First-principles data

r²SCAN+rVV10 run on Pm-3m MgPd(100) on Pca21 ZrO2(100) (remark: this method failed a lab check: work of separation) finished: separation work = 1.30 J/m²
PBEsol run on Na6O2ClBr (space group Cmmm) finished: volume = 18 Å^3/atom
r2SCAN run on Cu2MgAlS4 (space group I-42m) finished: number of 3d electrons per copper atom in filled states = 9.6, DOS-weighted average of E − E_F over occupied Cu 3d states = -1.94 eV, number of 3p electrons per aluminum atom in filled states = 1.6, number of 3p electrons per sulfur atom in filled states = 5.0, DOS-weighted average of E − E_F over occupied S 3p states = -3.29 eV
r2SCAN run on TbRhIn5 (space group P4/mmm) finished: bulk resistivity times mean free path along the axis where the product is largest = 28.4 ×10⁻¹⁶ Ω m²
r2SCAN run on NaAl(CN2)2 (space group Pbcn) finished: mean Bader basin volume V_Bader of Na = 8.1 Å3, mean Bader basin volume V_Bader of Al = 3.5 Å3, mean Bader basin volume V_Bader of C = 6.2 Å3, mean Bader basin volume V_Bader of N = 15.7 Å3
r2SCAN run on Y5Ru2Sn (space group I4/mcm) finished: V_zz(Ru) = -6.53 ×10²¹ V/m², EFG asymmetry (Ru) = 0.13, Ru NQCC (absolute value) = 72.7 MHz, highest ν_NQR(Ru) = 21.7 MHz, V_zz(Sn) = -0.79 ×10²¹ V/m², EFG asymmetry (Sn) = 0.00
PBEsol run on Zr2GaC (space group P6_3/mmc) finished: volume = 17 Å^3/atom
HSE06 run on Li2ScOsO6 (space group P2_1/c) finished: calculated energy gap = 0.2 eV
r2SCAN run on ZrPd2Zn3 (space group P6/mmm) (remark: metallic, and in good metals electrons carry most of the heat) finished: ratio of bulk modulus to shear modulus = 2.59, longitudinal sound velocity v_L = 4.99 km/s, transverse acoustic velocity = 2.52 km/s, mean acoustic wave velocity = 2.82 km/s, Debye temperature (Θ_D) = 335 K, minimal lattice thermal conductivity (k_min) = 0.88 W/mK
PBEsol run on Ba2CaNbSe6 (space group C2/m) finished: density of states within about 0.2 eV of the Fermi energy = 0.280 states/eV per atom, isotropic shear modulus μ (Hill approximation) = 18.04 GPa, Hill-averaged Young's modulus = 47.95 GPa, Poisson's ratio from the Hill-averaged bulk and shear moduli = 0.329, polycrystalline longitudinal sound velocity = 3.670 km/s, shear sound speed (polycrystalline) = 1.853 km/s
HSE06 run on ordered AgGa0.5Al0.5S2 (space group I-4), strontium atom occupying a silver lattice site (Sr_Ag), site 2c at 0 0.5 0.25 finished: charge-state transition level (+/0) referenced to the VBM = 2.66 eV, charge-state transition level (+/0) under the CBM = 0.04 eV
HSE06 + spin-orbit coupling run on InP/Zn0.125Mg0.875Se on InP(110) finished: valence band discontinuity ΔE_v (positive if higher in InP) = 1.256 eV, calculated band gap of InP = 1.384 eV, calculated band gap of Zn0.125Mg0.875Se = 3.299 eV
r²SCAN+rVV10 run on Y6CTe2 (space group P21/c) finished: DOS-weighted average of E − E_F over occupied Te 5p states = -4.64 eV
HSE06 run on SrMgIr2O6 (space group P-31m) finished: calculated minimum direct band gap = 1.10 eV
r2SCAN run on HfNbAu6 (space group C2/m) finished: calculated band gap in the presence of spin-orbit coupling = 0.00 eV
rigid-ion Morse (force field) run on β-dialuminium titanium pentaoxide, +2.4% biaxial strain in the (001) plane finished: strain energy per atom = 13.63 meV atom⁻¹, average in-plane stress (σ_xx + σ_yy)/2 (tensile > 0) = 8.518 GPa
r2SCAN run on Y2AlSi2 (space group Immm) finished: % change in a per 1% change in cell volume = 0.30, relative change in lattice constant b (%) for a volume expansion of 1% = 0.46, % change in c per 1% change in cell volume = 0.25
r²SCAN+rVV10 run on Y3NiGe2 (space group Pnma) (remark: the magnetic order is undecided) finished: largest atom-resolved magnetic moment = 0.10 Bohr magnetons, saturation magnetization = 0.08 T, absolute DOS spin polarization at E_F = 15 %
r²SCAN+rVV10 run on Sr3OSe2 (space group C2/c) finished: electron effective mass m_e* at 6° from a = 0.24 m0, electron m* at 6° relative to the a–b plane normal = 0.27 m0, conduction-band effective mass along b = 0.36 m0
r2SCAN run on VMoRh2 (space group Cmmm) finished: stiffness coefficient c44 = 155 GPa, stiffness coefficient c55 = 53.0 GPa, stiffness coefficient c66 = 153 GPa
r2SCAN run on Fe2NiB2 (space group P4/mbm) finished: imaginary part of the interband dielectric function at 3 eV = 16, imaginary part of the interband dielectric function at 5 eV = 7.7
r2SCAN run on TiSe (space group Pnma) finished: volume = 18 Å^3/atom; vs measured: volume = 17.56 Å³/atom (diffraction)
r2SCAN run on AgZnScTe3 (space group R3m) finished: net magnetization = 0.0 μB/atom
r2SCAN run on Ni3Ru2Ir4 (space group C2/m) finished: mean net atomic charge of Ni from Bader analysis = 0.21 e, mean net atomic charge of Ru from Bader analysis = 0.25 e, mean net atomic charge of Ir from Bader analysis = -0.28 e